Simulation summary

At the r2SCAN meta-GGA level, Ba₅Ho₈Zn₄O₂₁ in No. 87 shows a nearest neighbours (Zn–O) of 1.97 Å, a nearest neighbours (Ho–O) of 2.27 Å and a nearest neighbours (Ba–O) of 2.65 Å.

According to r2SCAN meta-GGA, Ta₂MoN in No. 129 has a volume of 13.7 Å³/atom.

At the MACE-MPA-0 (machine-learned potential) level, Y4SeTe5 in C2/m (-1.2% biaxial strain in the (010) plane) shows a volume of 33.9 Å³/atom.

According to r2SCAN with HSE06 band edges, Cl on S's site in Ca2SiS4 in Pnma (site 8d at 0.17 0.54 0.27, in the growth that favours it most) has a formation energy with Fermi level in mid gap of 1.00 eV.

According to r2SCAN meta-GGA, PbFCl-type NdSF has a volume of 18.0 Å³/atom. In experiments on it, the volume is 17.76 Å³/atom (diffraction).

According to HSE06 hybrid DFT, InTa₃O₉ in No. 11 has a calculated least direct gap of 4.58 eV and a calculated band gap with spin-orbit coupling of 4.49 eV.

At the r2SCAN meta-GGA level, B_{Si} in melt-quenched amorphous LaSiO (atomic ratio La:Si:O = 18.2:18.2:63.6) (site average, Fermi energy at the valence-band edge, reference phases α-rhombohedral B and pure Si) (remark: the same calculation in HSE06 failed its lab check; a learned potential made the glass) shows a formation energy (charge 0) of 3.34 eV and a formation energy (charge -1) of 3.84 eV.

According to r2SCAN meta-GGA, NiCr2SnO6 in R3 (-0.75% biaxial strain in the (11-20) plane) has a strain normal to the (11-20) plane of 0.649 %.

At the r2SCAN meta-GGA level, AgAlSeS in I212121 (remark: signs depend on the cell's orientation) shows an ions' part of the Pockels coefficient (r41) of 1.26 pm/V, an ions' part of the Pockels coefficient (r63) of 1.09 pm/V and an ions' part of the Pockels coefficient (r52) of 0.54 pm/V.

According to DFT (PBEsol), In₄Ga₃P₆Sb in No. 160 has a formation energy of -0.21 eV/atom.

At the optB88-vdW level, C₆H₉N₃S₂ in No. 4 shows a calculated band gap of 1.70 eV.

At the r2SCAN meta-GGA level, VRuP₂ in No. 26 shows a field gradient Vzz (V) of 2.97 ×10²¹ V/m², a field gradient's asymmetry (V) of 0.87, a quadrupole coupling size (V) of 3.73 MHz, a highest NQR line (V) of 0.734 MHz, a field gradient Vzz (Ru) of 6.92 ×10²¹ V/m² and a field gradient's asymmetry (Ru) of 0.63.

At the r2SCAN meta-GGA level, Ba₃InRhO₆ in No. 167 shows a static dielectric constant of 14.5.

According to r2SCAN+rVV10, CaRhBi₂ in No. 63 has a mean Bader charge (Ca) of 1.38 e, a mean Bader charge (Rh) of -0.82 e and a mean Bader charge (Bi) of -0.28 e.

According to r2SCAN meta-GGA, CsTlF2 in C2/m has an electron effective mass of 0.72 m_e.

According to r2SCAN meta-GGA, UNi₅Si₃ in No. 62 has a nearest neighbours (Ni–Si) of 2.24 Å and a nearest neighbours (U–Ni) of 2.88 Å.

According to r2SCAN+rVV10, Cs₂AgBr₃Cl in No. 38 has a mean Bader charge (Cs) of 0.85 e, a mean Bader charge (Ag) of 0.64 e, a mean Bader charge (Br) of -0.56 e and a mean Bader charge (Cl) of -0.65 e.

At the HSE06 hybrid DFT level, C₁₇H₁₆O₃ in No. 4 shows a calculated least direct gap of 3.15 eV and a calculated band gap with spin-orbit coupling of 3.09 eV.

At the MACE-MPA-0 (machine-learned potential) level, AuCd-type MoIr ((001)-plane biaxial strain: +2%) shows a lowest optical phonon at the zone centre (negative if imaginary) of 97.40 cm⁻¹.

According to r2SCAN meta-GGA, CdHgSe₂ in No. 156 (superlattice period 2 + 2) has a volume of 29.2 Å³/atom.

According to SevenNet-l3i5 (machine-learned potential), Sc₂Ti₂O₇ in No. 227 has a bulk modulus of 195 GPa.

At the r2SCAN+rVV10 level, ScSeBr in No. 59 shows a layer thickness between outermost nuclei of 5.82 Å, a layer spacing in the crystal of 7.82 Å and a shortest contact between layers of 3.87 Å.

According to rev-vdW-DF2, Cl_{S} in Ga₄TeSe₂S in No. 156 (sublattice concentration 1/4) (remark: doubtful: the moment doesn't fit the electron count, so bands are partly filled on this k-mesh) has a net spin moment of the cell of 0.556 μB and a largest spin moment on one atom of 0.043 μB.

At the PBEsol+DMFT at 600 K with a fixed double counting level, SrLa₅Ni₂N₆ in No. 123 shows a magnetic ions' share of the states at the poorer edge of the gap by DMFT, taken as 0 if there is no gap or a wide band sets it of 0.00 %.